V5Sb4 (space group No. 87)
functional: DFT-r2SCAN
net magnetization: 0.64 μB per atom

Ba5V5O14 (space group No. 1)
functional: DFT-HSE06
calculated E_g^dir: 1.11 eV

Nd2Co2SiC (space group No. 71)
functional: DFT-r2SCAN
average volume per atom: 17.7 Å3/atom
experimental value: volume 17.99 Å³/atom (296 K, diffraction)

HfGeSe3 (space group No. 62)
functional: DFT-HSE06
calculated E_g^dir: 1.33 eV

Na2BaTa2O7 (space group I4/mmm)
functional: DFT-r2SCAN
per-atom electron population of the occupied Ba(5p) states: 5.9
VBM-referenced center of mass of the occupied Ba 5p partial DOS: -10.18 eV
per-atom electron population of the occupied Ta(5d) states: 2.4
VBM-referenced center of mass of the occupied Ta 5d partial DOS: -3.64 eV
per-atom electron population of the occupied O(2p) states: 5.0
VBM-referenced center of mass of the occupied O 2p partial DOS: -2.21 eV

MnRu2As (space group No. 225)
functional: RPA@PBEsol
remark: doubtful: it includes the strain energy of another functional's geometry
formation energy from the elements: -0.21 eV atom⁻¹

AuCd-type NbPt, +5.4% shear strain between [010] and [001]
functional: DFT-r2SCAN
remark: without LO-TO splitting
highest-frequency Γ mode without LO–TO splitting: 206 cm⁻¹

Mg4Au2Ga3 (space group No. 2)
functional: DFT-r2SCAN
⟨V_Bader⟩(Mg): 6.7 Å³
⟨V_Bader⟩(Au): 32.7 Å³
⟨V_Bader⟩(Ga): 26.0 Å³